[LDA] Na2NiH4 in I4/mmm: density of states within about 0.4 eV of the Fermi level = 0.151 states/eV per atom
[r²SCAN] CuGePt14 in #65: reflectance (450 nm) = 65 %, reflectance (550 nm) = 72 %, reflectance (633 nm) = 75 %, reflectance (650 nm) = 76 %
[r²SCAN+D3(BJ)] CH3SiNO in #62, under 6 GPa: lattice constant a = 7.371 Å, lattice constant b = 5.554 Å, lattice constant c = 6.394 Å, density = 1.855 g/cm³, mean distance to the nearest neighbour = 1.340 Å, shortest distance from N to its first shell of neighbours = 1.188 Å [observed: CH3SiNO (Pnma): a = 7.96, b = 6.52, c = 7.1 Å (single crystal, 138 K, single-crystal X-ray diffraction, on the paper's own axes)]
[r²SCAN shifted to the HSE06 gap] GeK2O12Te3 in #166: onset of direct absorption at 1 per μm = 3.67 eV, theoretical onset above band gap = 0.98 eV, onset of direct absorption at 10 per μm = 4.63 eV, direct absorption at 589 nm = 0.00 per μm, efficiency of an ideal solar cell 0.5 μm thick by direct absorption = 0.6 %